{"compound": "cubic Au2HfAl", "space_group": "Fm-3m", "method": "r2SCAN meta-GGA", "ε2^inter(0.5 eV)": 13, "ε2^inter(0.75 eV)": 13, "ε2^inter(1 eV)": 18, "ε2^inter(1.25 eV)": 23, "ε2^inter(1.5 eV)": 27, "ε2^inter(2 eV)": 22}
{"compound": "monoclinic GeOSe", "space_group": "C2", "method": "r2SCAN+rVV10", "Vzz(Ge) [×10²¹ V/m²]": -4.30, "quadrupole asymmetry parameter for germanium": 0.10, "modulus of the germanium nuclear quadrupole coupling e²Qq/h [MHz]": 20.4, "maximum germanium nuclear quadrupole resonance (NQR) frequency [MHz]": 3.39, "Vzz(O) [×10²¹ V/m²]": 11.8, "quadrupole asymmetry parameter for oxygen": 0.47}
{"compound": "triclinic TlMnF6", "space_group": "P-1", "method": "r2SCAN+U", "calculated band gap [eV]": 1.7}
{"compound": "cubic W3Fe", "space_group": "Fm-3m", "method": "HSE06 hybrid DFT", "remark": "not the ground state", "ΔEf [eV atom⁻¹]": 0.2}
{"compound": "hexagonal Hf6NiGa2", "space_group": "P-62m", "method": "PET-OMat-S (machine-learned potential)", "wavenumber of the lowest-lying optical phonon at the Brillouin zone centre (negative if imaginary) [cm-1]": 67.47}
{"compound": "Ba3SrGa4Si4", "space_group": "P-6m2", "system": "-2.25% uniaxial strain along [0001]", "method": "GGA-PBEsol", "wavenumber of the lowest-lying optical phonon at the Brillouin zone centre (negative if imaginary) [cm-1]": 33.03}
{"compound": "tetragonal CaYMg14", "space_group": "P4/mmm", "method": "r2SCAN meta-GGA", "product of resistivity and electron mean free path along the least favourable axis [×10⁻¹⁶ Ω m²]": 24.1}
{"compound": "BiYF6", "space_group": "Fm-3m", "method": "GGA-PBEsol", "hole conductivity effective mass (directional harmonic mean) [mₑ]": 0.758, "arithmetic mean of the Voigt and Reuss shear moduli [GPa]": 26.26, "Hill-averaged Young's modulus [GPa]": 70.28, "Poisson's ratio (Voigt–Reuss–Hill average)": 0.338}
{"compound": "TiV5", "space_group": "Cmmm", "method": "r2SCAN meta-GGA", "average volume of titanium atoms by Bader partitioning [Å³]": 12.0, "average volume of vanadium atoms by Bader partitioning [Å³]": 14.8}
{"compound": "monoclinic BaSrNi2Sn2", "space_group": "Cm", "method": "r2SCAN meta-GGA", "DOS near EF (about ±0.2 eV) [states/eV per atom]": 0.560}
{"compound": "rhombohedral Ca3Ir7B2", "space_group": "R-3m", "method": "r2SCAN meta-GGA", "R at λ = 450 nm [%]": 61, "R at λ = 550 nm [%]": 68, "R at λ = 633 nm [%]": 70, "R at λ = 650 nm [%]": 71}
{"compound": "tetragonal LaYZn2As2O2", "space_group": "P4mm", "system": "hydrogen in an interstitial position (H(i))", "method": "HSE06 hybrid DFT", "transition level (+/−) above Ev [eV]": 0.74, "transition level (+/−) below Ec [eV]": 0.83}
{"compound": "tetragonal Ni12AlP3", "space_group": "P4/mmm", "system": "+0.8% (100) biaxial strain", "method": "r2SCAN+rVV10", "calculated band gap [eV]": 0.0}
{"compound": "tetragonal LiBaAgSiS4", "space_group": "I-4", "method": "r2SCAN meta-GGA", "ΔEf [eV atom⁻¹]": -1.3}
{"compound": "Mg2RuH6", "space_group": "Fm-3m", "method": "r2SCAN meta-GGA", "volume per atom [Å3/atom]": 8}
{"compound": "orthorhombic Cs2ZnVS4", "space_group": "Fddd", "method": "r2SCAN+rVV10", "electron DOS effective mass [mₑ]": 8.9, "CB effective density of states at 300 K [cm^-3]": 6.6e+20, "energy of the next same-spin conduction band above the lowest conduction band [eV]": 0.01, "mh [mₑ]": 19, "mh* (DOS) [mₑ]": 9.5, "Nv at 300 K [cm^-3]": 7.4e+20}
{"compound": "orthorhombic YScO3", "space_group": "Ibca", "system": "fluorine-on-oxygen substitution (F(O)), 16f site at (0.11, 0.15, 0.87), most favorable growth conditions for the defect", "method": "r2SCAN with HSE06 band edges", "formation energy with the Fermi level at midgap [eV]": -1.37}
{"compound": "rock-salt HgTe", "space_group": "Fm-3m", "observed": "HgTe (F-43m): volume = 33.50 Å³/atom (diffraction)", "method": "r2SCAN+rVV10", "volume per atom [Å3/atom]": 28}
{"compound": "monoclinic NdMo2SbO9", "space_group": "C2/c", "system": "Sb-121 Mossbauer data", "method": "r2SCAN meta-GGA", "antimony isomer shift referenced to InSb [mm/s]": -3.77, "antimony nuclear quadrupole coupling e²Qq [mm/s]": 17.58, "Vzz(Sb) [×10²¹ V/m²]": -40.1, "quadrupole asymmetry parameter for antimony": 0.04}
{"compound": "hexagonal ZrNiGa", "space_group": "P-62m", "system": "neutral zirconium monovacancy (V(Zr)), at the Zr-rich extreme", "method": "r2SCAN meta-GGA", "formation energy before relaxation [eV]": 3.98, "change in total magnetic moment [μ_B]": 0.0}
{"compound": "rhombohedral Au3InGa7", "space_group": "R-3c", "method": "r2SCAN meta-GGA", "DOS at EF [per eV per atom]": 0.37}
{"compound": "GaAl3B2P6", "space_group": "C2", "system": "Ge substituting for P (next to 2 Al and 2 B), 1 in 18", "method": "r2SCAN+rVV10", "total spin moment ms of the cell [μ_B]": 0.986, "largest single-site spin moment (m_max) [μ_B]": 0.145}
{"compound": "hexagonal Y10In3Te3", "space_group": "P-62m", "method": "r2SCAN meta-GGA", "product of resistivity and electron mean free path along the least favourable axis [×10⁻¹⁶ Ω m²]": 70.7}
{"compound": "melt-quenched amorphous 56.5SiO2–30.5SrO–13Al2O3 (mol%)", "method": "r2SCAN+rVV10", "remark": "a learned potential made the glass; this method failed its lab check; its conductivities tend to be low", "kAF (T = 300 K) [W/m·K]": 0.748, "thermal diffusivity (300 K) [mm²/s]": 0.386}